Calculated properties

At the PBEsol level, GaBNP (space group P3m1) (+1.2% biaxial strain in the (0001) plane) shows an a of 3.218 Å, a lattice constant c of 5.338 Å, a ρ_calc of 4.355 g/cm3, an average nearest-neighbor distance of 1.783 Å, a min. B–1NN distance of 1.577 Å and a maximum distance from B to its first-shell neighbors of 1.577 Å.
According to PBEsol, delta-AuSn (space group P63/mmc) has an a of 4.336 Å, a lattice constant c of 5.540 Å, a ρ_calc of 11.62 g/cm3, an average nearest-neighbor distance of 2.816 Å, a min. Au–1NN distance of 2.770 Å and a maximum distance from Au to its first-shell neighbors of 2.861 Å. Measurements on it find a = 4.32, c = 5.53 Å (NiAs type) and a density of 11.74 g/cm³ (δ, NiAs type).
According to PBEsol, an ultrathin sheet of VSnSe4 has an a of 3.436 Å, a lattice constant b of 6.614 Å, an average nearest-neighbor distance of 2.513 Å, a distance between the outermost atomic planes of 3.132 Å and an average nearest-neighbor distance around Se (CN = 3) of 2.604 Å.
At the rev-vdW-DF2 level, AlBN2 (space group Cm) shows an a of 5.674 Å, a lattice constant b of 2.723 Å, a lattice constant c of 4.851 Å, a ρ_calc of 3.003 g/cm3, an average nearest-neighbor distance of 1.592 Å and a conventional unit-cell parameter β of 103.8 deg.
According to PBE+D3(BJ), Br substituting for Te in Bi2TeI (space group R-3m) (25% Br) has an a of 4.458 Å, a lattice constant c of 50.93 Å, a mean distance between the dopant and its 3 nearest neighbours of 2.964 Å and a ΔV_atom/V_atom of 0.391 %.
At the PBEsol level, BSb (space group F-43m) shows an a of 5.234 Å, a ρ_calc of 6.142 g/cm3, an average nearest-neighbor distance of 2.266 Å and an average nearest-neighbor distance around Sb (CN = 4) of 2.266 Å.
According to PBE, GeSiCSn (space group Pmm2) (at 16 GPa) has an a of 3.118 Å, a lattice constant b of 3.879 Å, a lattice constant c of 5.321 Å, a ρ_calc of 5.973 g/cm3, an average nearest-neighbor distance of 2.047 Å and a min. Ge–1NN distance of 2.310 Å.
According to PBEsol, Heusler TiNi2Ga (space group Fm-3m) has an a of 5.809 Å, a ρ_calc of 7.963 g/cm3 and an average nearest-neighbor distance of 2.515 Å. In experiments on it, a = 5.88 Å (diffraction).
At the PBEsol level, the point defect Zn_Ga in ScInGa2O6 (space group P-3m1) (1 in every 6 substituted) shows an a of 3.325 Å, a lattice constant c of 11.84 Å, a mean distance between the dopant and its 5 nearest neighbours of 1.981 Å and a ΔV_atom/V_atom of 0.465 %.
According to r2SCAN, the point defect Sc_Ta in TiTaSi4 (space group F222) (doped with 16.7% scandium) has an a of 4.821 Å, a lattice constant b of 8.316 Å, a lattice constant c of 8.594 Å, a mean distance between the dopant and its 10 nearest neighbours of 2.717 Å and a ΔV_atom/V_atom of 0.968 %.
According to r2SCAN, SiO2 (space group Cmcm) (ε_biax = +1% in the (100) plane) has an a of 9.240 Å, a lattice constant b of 10.45 Å, a lattice constant c of 9.083 Å, a ρ_calc of 1.821 g/cm3, an average nearest-neighbor distance of 1.607 Å and a min. O–1NN distance of 1.601 Å. Experimentally, unstrained SiO2 (hexagonal quartz-like) has a density of 2.65 g/cm³.
According to PBEsol, CuAl3 (space group I4/mmm) has an a of 3.897 Å, a lattice constant c of 7.794 Å, a ρ_calc of 4.054 g/cm3 and an average nearest-neighbor distance of 2.756 Å.
At the PBEsol level, A15 V3Sn shows an a of 4.900 Å, a ρ_calc of 7.664 g/cm3 and an average nearest-neighbor distance of 2.522 Å. As measured, V3Sn (Pm-3n) has a = 4.97 Å (diffraction).
According to PBE, Sb substituting for Zr in HfZrO4 (space group C2/m) (16.7% Sb) has an a of 11.47 Å, a lattice constant b of 4.032 Å, a lattice constant c of 8.064 Å, a mean distance between the dopant and its 6 nearest neighbours of 2.144 Å and a ΔV_atom/V_atom of 0.667 %.
At the PBEsol level, HgZnSiSe4 (space group I-4) shows an a of 5.435 Å, a lattice constant c of 11.50 Å, a ρ_calc of 5.964 g/cm3, an average nearest-neighbor distance of 2.379 Å and an average nearest-neighbor distance around Se (CN = 3) of 2.479 Å.
At the r2SCAN level, wurtzite CdTe (space group P63mc) shows an a of 4.632 Å, a lattice constant c of 7.597 Å, a ρ_calc of 5.647 g/cm3, an average nearest-neighbor distance of 2.839 Å, a min. Te–1NN distance of 2.839 Å and a maximum distance from Te to its first-shell neighbors of 2.844 Å. Experiment gives it a = 4.57, c = 7.47 Å (hexagonal) and a density of 5.9 g/cm³ (wurtzite, 300 K).